DFT results

Formula; Space group; Functional; Result; experiment
LaHg3Al; I4mm; DFT-PBEsol; "elastic constant C33 106.4 GPa; elastic constant C44 32.48 GPa; Poisson's ratio (Hill average) 0.344; longitudinal speed of sound in a polycrystal 3.190 km/s; transverse speed of sound in a polycrystal 1.555 km/s; elastic Debye temperature 181.8 K"; -
zinc-blende HgSe; -; revPBE+D3; "elastic constant C33 55.8 GPa; elastic constant C44 17.7 GPa; elastic constant C66 17.7 GPa"; C44 23.07 GPa (0 K, 10 MHz ultrasonic pulse-echo)